First-principles data

Task: estimate the r2SCAN with HSE06 band edges result for a Si substitutional on B in YAB (YAl$_3$(BO$_3$)$_4$) in R32 (Wyckoff 9e, x = 0.56, y = 0, z = 0.5) (remark: further charges may be stable).
Answer: transition level above valence band (+1/-1) 5.35 eV and transition level below conduction band (+1/-1) 2.02 eV

Task: estimate the r2SCAN+U result for Cu$_2$NiSnO$_4$ in P2/m.
Answer: rms displacement along one axis at 0 K (Cu) 0.050 Å, rms displacement along one axis at 0 K (Ni) 0.039 Å, rms displacement along one axis at 0 K (Sn) 0.031 Å and rms displacement along one axis at 0 K (O) 0.052 Å

Q: What does r2SCAN with HSE06 band edges give for a N substitutional on O in CaY$_2$O$_4$ in Cmcm (4a site, fractional coordinates 0, 0, 0, growth limit where the defect forms most readily)?
A: The formation energy with Fermi level at valence band top (charge 0) is 1.80 eV and the formation energy with Fermi level at valence band top (charge -1) is 3.86 eV.

Q: What does r2SCAN meta-GGA give for LaIrPdP$_2$ in P4/nmm?
A: The energy of formation is -1.19 eV per atom.

Q: What does r2SCAN meta-GGA give for the Cs$_2$NaBiO$_3$ (110) surface in P2$_1$3?
A: The surface energy is 0.26 J/m².

Q: What does r2SCAN+U give for farringtonite-type Co$_3$(PO$_4$)$_2$?
A: The highest mode slope is 5.2 cm-1/GPa, the highest mode Gruneisen parameter is 0.37, the least Gruneisen parameter of modes from 50 cm-1 is -2.4 and the bulk modulus is 81 GPa.
Measurements on it find a bulk modulus of 75 GPa (farringtonite-type monoclinic, 300 K, high-pressure powder XRD).

Q: What does optPBE-vdW give for Hf$_2$TaCu in P4/mmm?
A: The energy of formation is -0.03 eV per atom.

Q: What does r2SCAN+U give for Na$_2$Ni$_3$(PO$_4$)$_2$(OH)$_2$ in C2/m?
A: The rms displacement at 298 K (O, a) is 0.093 Å, the rms displacement at 298 K (O, b) is 0.105 Å and the rms displacement at 298 K (O, c) is 0.087 Å.